Crystal & Symmetry & Case & experimental value & Theory & Remark & Result \\
\hline
SrIr6Ge3Si & P-6m2 & - & - & r2SCAN & - & ⟨q_Bader⟩(Sr) 1.37 e; ⟨q_Bader⟩(Ir) -0.68 e; ⟨q_Bader⟩(Ge) 0.40 e; ⟨q_Bader⟩(Si) 1.53 e \\
Y2AgSi & Amm2 & - & - & r2SCAN & - & average Bader volume of Y 17.1 Å³; average Bader volume of Ag 30.3 Å³; average Bader volume of Si 30.6 Å³ \\
double perovskite Ba₂ZnWO₆ & - & - & - & r2SCAN & - & thermal expansion contribution to the band gap temperature coefficient at 300 K 0.04 meV/K; implicit (lattice dilation) part of the zero-point bandgap correction 10 meV; thermal expansion (TE) correction to the static-lattice bandgap at 300 K 20 meV \\
Al1 Mg2 Sc3 & P3̄m1 & - & - & r2SCAN & - & average interband contribution to Im(ε) in the 800–2500 nm range 19 \\
Au1 Ge1 & Fddd & - & - & r2SCAN & - & unscreened intraband plasma energy 8.13 eV; lowest bare plasma energy over all polarisations 7.42 eV; lowest volume plasmon energy E_p 12.48 eV; Q_LSP (−ε′/ε″) at 633 nm 1.1; percentage of solar radiation absorbed by an opaque slab 18 %; luminous transmittance T_lum for a 10 nm thin film 16 % \\
Br1 Cs1 I2 Sn1 & Pmmm & - & Br1 Cs1 I2 Sn1 (phase not stated): optical gap 1.37 eV (Tauc plot) & r2SCAN & - & calculated band-gap energy 1.8 eV \\
Ca1 Os2 P2 & I4/mmm & - & - & r2SCAN & - & unscreened intraband plasma energy 4.04 eV; lowest bare plasma energy over all polarisations 3.75 eV; lowest volume plasmon energy E_p 20.67 eV; percentage of solar radiation absorbed by an opaque slab 54 %; luminous transmittance T_lum for a 10 nm thin film 32 %; width of the energy range where the principal components of Re ε differ in sign 0.00 eV \\
Pt6 Rh1 Ta2 & C2/m & - & - & r2SCAN & - & ⟨q_Bader⟩(Ta) 1.77 e; ⟨q_Bader⟩(Rh) -0.27 e; ⟨q_Bader⟩(Pt) -0.54 e \\
In1 Nb1 O4 & C2/m & V_In, in the growth that favours it most & - & r2SCAN with HSE06 band edges & further charges may be stable & defect formation energy at the valence band maximum (q = -3) 10.43 eV \\
La3Ga5ZrO14 & P321 & at 300 K & - & r2SCAN & - & 3rd-order/2nd-order force ratio in percent for thermal displacements with classical statistics 16; four-phonon scattering as a percentage of all scattering of heat-carrying phonons 17; wave-like tunneling share of κ_L in percent 39 \\
Br3 H2 Ti1 & P6₃/mmc & - & - & r2SCAN+U+rVV10 & - & electron effective mass 7.90 m₀ \\
Pb3SnTe4 & P4/mmm & - & - & r2SCAN+rVV10 & - & ΔE_hull 5 meV atom⁻¹; cohesive energy per atom 3.28 eV atom⁻¹; mass density 7.73 g cm⁻³; SOC-corrected formation energy -0.368 eV atom⁻¹ \\
WC-type ZrSe & - & - & - & WC & - & mean atomic volume 20 Å³ per atom \\
Li2 Mg1 Si1 & P4̄3m & holes in the valence band & - & r2SCAN + spin-orbit coupling & The undoped crystal's own electrons and holes change the coefficient by 10 μV/K or more up to 10¹⁹ per cm³ at 600 K and up to 10²⁰ at 900 K, and the second set's often at heavier doping and lower temperature too. Those values hang on the gap, and on giving electrons and holes the same relaxation time. r2SCAN usually makes a gap too narrow. HSE06 gives these bands a gap of 0.49 eV & 300 K Seebeck coefficient when doped to 1e+18 carriers per cubic centimeter 575 uV/K; 300 K Seebeck coefficient when doped to 1e+19 carriers per cubic centimeter 380 uV/K; 300 K Seebeck coefficient when doped to 1e+20 carriers per cubic centimeter 191 uV/K; 300 K Seebeck coefficient when doped to 1e+21 carriers per cubic centimeter 48 uV/K \\
C1 Fe2 Ga2 Sc2 & C2/m & - & - & r2SCAN & - & average Bader volume of Sc 11.0 Å³; average Bader volume of Fe 13.4 Å³; average Bader volume of Ga 21.1 Å³; average Bader volume of C 13.5 Å³ \\
C1 Dy5 Si3 & P6₃/mcm & - & - & r2SCAN & - & reflectance trough wavelength 670 nm; reflectance at the local minimum of the reflection spectrum 41 % \\
Ca3 Pd2 & R3̄ & - & - & r2SCAN & - & N_3d(E_F) of Ca in states/(eV·Ca atom) 0.30; N_4d(E_F) of Pd in states/(eV·Pd atom) 0.074 \\
Cr1 Mo2 & P3̄m1 & - & - & r2SCAN & - & magnetic moment 0.0 Bohr magnetons per atom \\
Ba3W2O9 & R-3c & (01-12) surface, ending in O over BaO & - & r2SCAN & - & γ_surf 0.5 J/m² \\
As2 Ba3 O8 & R3̄m & V_Ba, site 6c at 0 0 0.21 & - & r2SCAN with HSE06 band edges & - & zero-phonon transition energy for electron capture by the q = -1 defect 4.60 eV; E_rel (e⁻ capture at q = -1) 1.44 eV; avg. phonon energy (e⁻ capture at q = -1) 57 meV; lower-bound Huang-Rhys factor for capture of an electron by the defect with charge -1 25.2; configuration-coordinate crossing-point barrier for electron capture by the -1 charge state 1.72 eV; PL peak position for radiative electron capture by the -1 charge state 3.15 eV \\
Se4 Sr1 Tl2 Zr1 & P2/m & - & - & r2SCAN+rVV10 & - & conduction-band density-of-states effective mass 2.6 m₀; CB effective density of states at 300 K 1e+20 cm^-3; energy separation between the two lowest conduction bands 0.77 eV; effective mass of holes 0.26 m₀; density of states effective mass of holes 0.29 m₀; valence-band effective DOS at 300 K 3.9e+18 cm^-3 \\
La7 Te8 & P4₃32 & (100)-oriented surface & - & r2SCAN+rVV10 & - & work function Φ 3.0 eV \\
As1 Ge5 Y8 & I4̄ & - & - & r2SCAN & - & N_4d(E_F) of Y in states/(eV·Y atom) 1.15; N_4s(E_F) of Ge in states/(eV·Ge atom) 0.009; N_4p(E_F) of Ge in states/(eV·Ge atom) 0.081; N_4s(E_F) of As in states/(eV·As atom) 0.009; N_4p(E_F) of As in states/(eV·As atom) 0.060 \\
Sr3Ga4O9 & P-1 & Si on Ga's site, site 2i at 0.25 0.75 0.44 & - & DD-RSH-CAM & - & (0/1+) charge transition level above the VBM 6.70 eV; (0/1+) charge transition level below the CBM 0.06 eV \\
Sr2ZrTiO6 & Fm-3m & - & - & r2SCAN & - & mass density 5.23 g cm⁻³; cohesive energy per atom 6.60 eV atom⁻¹ \\
PrP5 & P21/m & at 600 K & - & r2SCAN & - & κ_L along a in a single 100 nm grain 1.6 W/m·K; b-axis κ_ph within one 100 nm crystallite 2.8 W/m·K; phonon thermal conductivity in the c direction inside one 100 nm grain 2.2 W/m·K \\
Al2 Be1 O4 & Pnma & on the r2SCAN structure & volume 8.12 Å³/atom (298 K, diffraction) & AFQMC & in a supercell of 28 atoms, carried to the infinite crystal by the RPA & mean atomic volume 8 Å³ per atom \\
Cs1 P2 S7 Y1 & P2₁/c & - & - & r2SCAN+rVV10 & - & Cs 5p electron count per atom (filled states) 6.0; occupied Cs 5p band center relative to the valence band maximum -7.28 eV; Y 4d electron count per atom (filled states) 1.7; P 3p electron count per atom (filled states) 2.8; S 3p electron count per atom (filled states) 4.6; occupied S 3p band center relative to the valence band maximum -2.15 eV \\
Co4 Si1 Y1 & P6̄m2 & - & - & r2SCAN & - & ε_2 at 3 eV excluding the intraband (Drude) term 10; ε_2 at 5 eV excluding the intraband (Drude) term 7.8 \\
Co2 H12 La1 Sr3 & Pn3̄m & - & - & r2SCAN & - & highest magnetic moment on any atom 0.97 μ_B; μ_0M_s 0.00 T; magnitude of the spin polarization at the Fermi level 0.00 %; energy of the lowest non-ferromagnetic order relative to the ferromagnetic state -22 meV per magnetic atom \\
CuCrAs2Se6 & C2 & - & - & r2SCAN+rVV10 & - & mean atomic volume 23 Å³ per atom \\
In1 Pt2 Sb1 Ti2 & I4̄2d & - & - & r2SCAN & - & one-dimensional rms displacement of Ti atoms at 0 K 0.041 Å; one-dimensional rms displacement of Pt atoms at 0 K 0.029 Å; one-dimensional rms displacement of In atoms at 0 K 0.034 Å; one-dimensional rms displacement of Sb atoms at 0 K 0.033 Å \\